Computed values

Compound  Symmetry  System  Theory  Remark  Result  measured
Cs2F6NaZn  Fm-3m, cubic  P = 8 GPa  HSE06  -  cell volume per atom 14.7 A^3/atom  -
C49-TiSi2 on a BeTe (110) substrate  -  -  r2SCAN  -  interface energy E_int 0.86 J m⁻²  -
F8Fr3Nb  I-42m, tetragonal  -  r2SCAN  -  nearest-neighbour Nb–F distance 2.00 Å; nearest-neighbour Fr–F distance 2.99 Å  -
CdI4Mn  C2/m, monoclinic  -  r2SCAN+U+rVV10  -  electric field gradient Vzz at Cd -0.44 ×10²¹ V/m²; cadmium electric field gradient (EFG) asymmetry parameter 0.94; electric field gradient Vzz at Mn 0.177 ×10²¹ V/m²; manganese electric field gradient (EFG) asymmetry parameter 0.33; absolute value of the nuclear quadrupole coupling constant of manganese 1.41 MHz; Mn NQR frequency ν_NQR (highest line) 0.415 MHz  -
Al12Ca16Pd  Cm, monoclinic  -  r2SCAN  -  Pd 4d electron count per atom (filled states) 9.6; DOS-weighted average of E − EF over occupied Pd 4d states -3.10 eV; Al 3p electron count per atom (filled states) 2.9; DOS-weighted average of E − EF over occupied Al 3p states -2.05 eV  -
As2CaSi  I-42d, tetragonal  -  PBEsol  -  wavenumber of the lowest-lying optical phonon at the Brillouin zone centre (negative if imaginary) 56.50 1/cm  -
Zn(N3)2 (zinc azide)  P2_1/c, monoclinic  P replacing N (P_{N}), reduced coordinates (0.41, 0.57, 0.82), position 4e  r2SCAN+rVV10 with HSE06 band edges  -  donor level (+1/0) above Ev 1.35 eV; donor level (+1/0) below Ec 3.56 eV; acceptor level (0/-1) above Ev 2.67 eV; acceptor level (0/-1) below Ec 2.23 eV; double acceptor level (-1/-2) above Ev 3.66 eV; double acceptor level (-1/-2) below Ec 1.25 eV  -
RuV2  I4/mmm, tetragonal  (114)-oriented surface  r2SCAN  -  surface energy γ 3.33 J m⁻²  -
NaCl-type cadmium sulphide  -  under biaxial strain of +1% in the (110) plane  v2-sregTM  -  calculated band gap 0.62 eV  unstrained CdS (P63mc): band gap = 2.41 eV
CrO6TaZr  P4_2nm, tetragonal  -  r2SCAN+U  -  absolute value of the nuclear quadrupole coupling constant of zirconium 30.0 MHz; Zr NQR frequency ν_NQR (highest line) 8.85 MHz; electric field gradient Vzz at Ta -15.6 ×10²¹ V/m²; tantalum electric field gradient (EFG) asymmetry parameter 0.63; absolute value of the nuclear quadrupole coupling constant of tantalum 1196 MHz; Ta NQR frequency ν_NQR (highest line) 246 MHz  -
GaHf2Si  P2_1/m, monoclinic  -  r2SCAN  -  ratio of absorption cross-section to particle volume for a small sphere suspended in water at wavelengths of 400 to 700 nm 13 μm²/μm³; ratio of absorption cross-section to particle volume for a small sphere suspended in water at wavelengths of 700 to 1350 nm 6.0 μm²/μm³  -
Ca5Hg3  I4/mcm, tetragonal  -  r2SCAN  -  VLT (10 nm film) 44 %; spectral extent of optical hyperbolicity 0.00 eV; ⟨ε2^inter⟩ (800–2500 nm) 36  -
AgIr5La8  I-4, tetragonal  -  r2SCAN  -  formation energy per atom -0.70 eV per atom  -
Sr3MgSi2O8 (tristrontium magnesium disilicate)  C2/c, monoclinic  -  r2SCAN  -  calculated band gap 5.62 eV  Sr3MgSi2O8 (monoclinic P21/a, P21/c): band gap = 5.96 eV (powder, diffuse reflectance spectroscopy)
Ho on a ZnTe (001) substrate  -  -  r2SCAN  -  interface energy E_int -1.76 J m⁻²  -
As7P5Ru3  P1, triclinic  +3% [010] uniaxial strain  r2SCAN  -  lattice parameter a 4.883 Å; unit-cell parameter b 7.712 Å; lattice parameter c 7.835 Å; ρ 6.083 g cm⁻³; average nearest-neighbor distance 2.319 Å; shortest center-to-vertex distance in the P coordination polyhedron 2.292 Å  -
K2Zn(H2P2O7)2·2H2O  P-1, triclinic  -  r2SCAN  -  nearest-neighbour H–O distance 0.98 Å; nearest-neighbour P–O distance 1.50 Å; nearest-neighbour Zn–O distance 2.08 Å; nearest-neighbour K–O distance 2.77 Å  -
ordered Hf0.5Zr0.5O2  Pc, monoclinic  Ga replacing Hf paired with Ta replacing Hf (Ga_{Hf}–Ta_{Hf}), ordered alloy structure  PBE0  -  donor level (+1/0) above Ev 1.10 eV; acceptor level (0/-1) above Ev 5.32 eV; double acceptor level (-1/-2) above Ev 5.51 eV  -
Cd6TeSe5  P31m  -  PBEsol  -  conduction-band effective mass 0.05 mₑ  -
wurtzite ZnS  P63mc  -  HSE06  -  formation energy per atom -0.97 eV per atom  ZnS (F-43m): formation enthalpy = -206.1 kJ/mol
Cr3Mo3Si2  R32, rhombohedral  m/n superlattice, m = 1, n = 1  mBEEF  -  density of states within about 0.4 eV of the Fermi energy 0.590 states/eV per atom  -
braunite Mn7O12Si  -  -  r2SCAN+U  -  conduction-band effective mass 2.30 mₑ  -
YP5 (yttrium pentaphosphide)  P2_1/m, monoclinic  T/K = 600  r2SCAN  -  cubic anharmonic force as a percentage of the harmonic force at classical thermal displacements 23; percentage contribution of four-phonon processes to the scattering of heat-carrying phonons 7; wave-like tunneling share of κL in percent 4  -
SrAg2P4O12  P4/nbm  at 300 K  r2SCAN  -  wavenumber below which modes carry 50% of the heat in a polycrystal with 100 nm grains 85 1/cm; wavenumber below which modes carry 90% of the heat in a polycrystal with 100 nm grains 495 1/cm  -
AlSc2Ti  Fm-3m, cubic  -  r2SCAN  -  maximum local magnetic moment 1.79 μ_B; μ0M 0.00 T; abs(P(EF)) 0.00 %; magnetic energy difference ΔE = E_other − EFM (lowest-energy other order) -13 meV per magnetic atom  -
FNS  P-42_1c, tetragonal  P = 1 GPa  PET-MAD-S 1.6+D3(BJ) (machine-learned potential)  without LO-TO splitting  highest optical phonon frequency at Γ 1154 1/cm  -
Sr3Rh3Si2  Pnma  -  r2SCAN  -  nearest-neighbour Rh–Si distance 2.40 Å; nearest-neighbour Sr–Rh distance 2.83 Å  -
Fm-3m MgO(100) on P42/mnm SnO2(110)  -  -  r2SCAN+rVV10 with HSE06 band edges  -  valence-band edge of MgO above that of SnO2 0.921 eV; conduction-band edge of MgO above that of SnO2 4.76 eV  -
BCrO4Sn  Pnma, orthorhombic  -  r2SCAN+U  -  maximum phonon frequency 1340 1/cm; centroid of the phonon DOS 482 1/cm; ΘD from the first moment of the phonon DOS 924 K; largest phonon band gap 253 1/cm; zero-point energy 89.6 meV atom⁻¹; constant-volume specific heat (Cv, 298 K) 0.472 J/g·K  -
MnNi5  Cmmm, orthorhombic  compare: mixture  PBEsol against the same mixture relaxed again  -  PBEsol energy relative to the mixture of competing phases 6 meV atom⁻¹  -
Ag2Rb2Se4U  C2/m, monoclinic  -  r2SCAN+rVV10  -  E above hull 0.0 meV atom⁻¹; cohesive energy (E_coh) 3.91 eV per atom; ρ 6.24 g cm⁻³  -
CuTi2O2(PO4)2  P21/c  -  r2SCAN+U  -  net magnetization 0.00 μB/atom  -